Simulation summary

[r²SCAN] La2Mg17 (#166): atomic volume = 24.7 Å³ per atom; vs expt.: La2Mg17 (P63/mmc): volume 25.05 Å³/atom (diffraction)